First-principles data

Compound; Space group; System; measured; Method; Remark; Result
C₁₅H₁₇NO₂S; P1̄, #2; -; -; r2SCAN+rVV10 shifted to the HSE06 gap; -; "refractive index at 589 nm in a direction 25° from the b axis 1.62; n(589 nm) at 43° from the a axis 1.84; principal refractive index at 589 nm (axis inclined 40° to c) 1.89"
NiAs-type AuSn; -; -; Young's modulus 87 GPa (δ, bulk specimen, nanoindentation); DFT (PBEsol); -; "N(E) within ~0.2 eV of EF 0.321 states/eV per atom; mean Fermi speed 11.43 10⁵ m/s; polycrystalline shear modulus in the Voigt-Reuss-Hill approximation 23.34 GPa; Young's modulus (Voigt–Reuss–Hill average) 64.48 GPa; C11 110.8 GPa; C12 83.17 GPa"
BaSrMnVO6; F-43m; -; -; PET-OMat-S (machine-learned potential); -; lowest zone-centre optic mode frequency (negative when imaginary) -585.5 cm^-1
Tl₂Hg₂Te; R3̄m, #166; -; -; r2SCAN+rVV10; -; volume per atom 30.5 Å³/atom
RbCsHBr₃; Cmcm, #63; -; -; r2SCAN+rVV10; -; average electron effective mass 0.42 m0
GaNbO₄ (gallium niobate); C2/m, #12; iron dopant on a niobium site (Fe_Nb); -; HSE06 hybrid DFT; -; "trap level Et − Ev (−/2−) 1.95 eV; trap depth Ec − Et (−/2−) 3.18 eV"
Bi₂Pb₂S₇; Imma, #74; -; -; DFT-LDA; doubtful: it includes the strain energy of another functional's geometry; formation energy from the elements -0.27 eV/atom
Ca2Zn2GeSi; P-6m2; -; -; HSE06 hybrid DFT; -; calculated bandgap 0.00 eV
SrMgPdSi2; I-4m2; -; -; r2SCAN meta-GGA; -; "elastic stiffness constant C11 132 GPa; elastic stiffness constant C12 46.4 GPa; elastic stiffness constant C13 52.9 GPa; elastic stiffness constant C33 156 GPa; elastic stiffness constant C44 59.6 GPa; elastic stiffness constant C66 47.9 GPa"
ordered Na₀.₅Li₀.₅CeBr₄; P2/m, #10; -; -; r2SCAN+U; -; "E above hull 50 meV per atom; crystallographic density Dx 3.90 g cm⁻³"
a-Zr–Ni–Ta–P (77 at.% Zr, 9 at.% Ni, 6 at.% Ta and 8 at.% P); -; -; -; r2SCAN meta-GGA; a learned potential made the glass; mass density ρm 7.07 g cm⁻³
Cr₂PdS₄; Fd3̄m, #227; -; -; r2SCAN meta-GGA; -; "imaginary part of the interband dielectric function at 3 eV 8.8; imaginary part of the interband dielectric function at 5 eV 5.1"
TlCrTe2; P-3m1; -; -; r2SCAN+rVV10; -; total magnetic moment per atom 0.00 μB per atom
Rb2Ag2BaCl6; C2/m; -; -; r2SCAN+rVV10; -; "average QTAIM charge of Rb 0.88 e; average QTAIM charge of Ag 0.55 e; average QTAIM charge of Ba 1.60 e; average QTAIM charge of Cl -0.74 e"
D022 Pt₃V; -; -; "saturation moment per atom 0.025 μB (4.2 K, high-field magnetization to 150 kOe); Pt3V (phase not stated): ordered moment 1 μB (for V, 1.7 K, atomically ordered)"; r2SCAN meta-GGA; -; "highest magnetic moment on any atom 1.37 Bohr magnetons; Js 0.00 T; abs(P(EF)) 0.00 %; lowest energy among non-FM spin configurations, referenced to FM -21.1 meV per magnetic atom"
TiCrIn₂F₈; P1̄, #2; (1̄11) facet, F-terminated, with F and F beneath; -; r2SCAN+U+rVV10; -; surface energy σ 0.52 J/m2
ZnMg₁₁Ca; C2/m, #12; -; -; r2SCAN meta-GGA; -; "imaginary part of the interband dielectric function at 0.5 eV 161; imaginary part of the interband dielectric function at 0.75 eV 78; imaginary part of the interband dielectric function at 1 eV 55; imaginary part of the interband dielectric function at 1.25 eV 41; imaginary part of the interband dielectric function at 1.5 eV 31; imaginary part of the interband dielectric function at 2 eV 14"
AlAgSbS₄; Imma, #74; -; -; r2SCAN meta-GGA; -; "elastic stiffness constant C11 108 GPa; elastic stiffness constant C12 43.3 GPa; elastic stiffness constant C13 52.5 GPa; elastic stiffness constant C22 118 GPa; elastic stiffness constant C23 73.6 GPa; elastic stiffness constant C33 96.3 GPa"
C₈H₁₃NO₆; P2₁, #4; -; -; r2SCAN+rVV10; -; bulk elastic modulus 16 GPa
Zn₂CaAs₂; P3̄m1, #164; biaxially strained by -2% in the (0001) plane; -; PET-OMAD-S (machine-learned potential); -; "lattice thermal conductivity (κxx + κyy + κzz)/3 at 300 K 4.426 W/m·K; basal-plane (⊥ c) lattice thermal conductivity at T = 300 K 4.918 W/m·K; lattice thermal conductivity κL along c at 300 K 3.444 W/m·K; mean phonon thermal conductivity κph at 300 K, excluding phonon-isotope scattering 4.470 W/m·K"
melt-quenched amorphous Ge–Sb–S (25 at.% Ge, 23 at.% Sb and 52 at.% S); -; -; -; a learned potential; -; "dens. 3.812 g cm⁻³; atomic number density 36.534 atoms/nm³; mean coordination number ⟨r⟩ 2.761"
MoV₃Si₂; Cmmm, #65; with the lattice vectors of Ti₃MoSi₂; -; PET-OMAD-S (machine-learned potential); without LO-TO splitting; highest optical phonon frequency at Γ 323 cm^-1
Cd5Se4S; P3m1; -; -; r2SCAN+rVV10; -; total magnetic moment per atom 0.00 μB per atom
Ba2P2TeO9; P-1; interstitial H, in the growth that favours it most; -; r2SCAN with HSE06 band edges; -; "E_f(q = +1, EF = E_VBM) -1.75 eV; E_f(q = 0, EF = E_VBM) 2.17 eV; E_f(q = -1, EF = E_VBM) 4.88 eV"